Calculated properties

Experiment gives BaS (Fm-3m) at ambient pressure a volume of 32.58 Å³/atom (diffraction). Within PBEsol+D3(BJ), rock-salt barium monosulfide (external pressure of 3 GPa) is found to have a volume per atom of 29.3 Å^3/atom.
Within DFT-PBE, ordered BaMg0.5Cd0.5Ge in No. 26 is found to have a volume per atom of 28.8 Å^3/atom.
Within SevenNet-l3i5 (machine-learned potential), PbCaCl4 in No. 166 (superlattice with 1/1 periodicity) is found to have a volume per atom of 27.6 Å^3/atom.
Within r2SCAN+rVV10, Sr2KCl5 in No. 140 is found to have a volume per atom of 26.8 Å^3/atom.
Ga4Fe8Th in No. 139 was studied in DFT-r2SCAN, where its volume per atom equals 14.3 Å^3/atom.
Within DFT-PBE, ordered GaSb0.25As0.75 in No. 215 is found to have a volume per atom of 25.2 Å^3/atom.
Within DFT-r2SCAN, Cu2O5Se in No. 15 is found to have a volume per atom of 11.6 Å^3/atom.
As measured, BaTiO3 (R3m) has a volume of 12.85 Å³/atom (diffraction). barium metatitanate in No. 14 was studied in DFT-r2SCAN, where its volume per atom equals 13.0 Å^3/atom.
As measured, La2O2Te (I4/mmm) has a volume of 22.13 Å³/atom (diffraction). Within DFT-r2SCAN, lanthanum oxytelluride in No. 164 is found to have a volume per atom of 22.6 Å^3/atom.
Re2Be2N3 in No. 164 was studied in DFT-r2SCAN, where its volume per atom equals 9.2 Å^3/atom.
NbNaO2S in No. 123 was studied in SevenNet-0 (machine-learned potential), where its volume per atom equals 15.8 Å^3/atom.
As measured, Sr (Fm-3m) has a volume of 56.32 Å³/atom (diffraction). Within DFT-PBEsol, hcp Sr in P63/mmc is found to have a volume per atom of 52.3 Å^3/atom.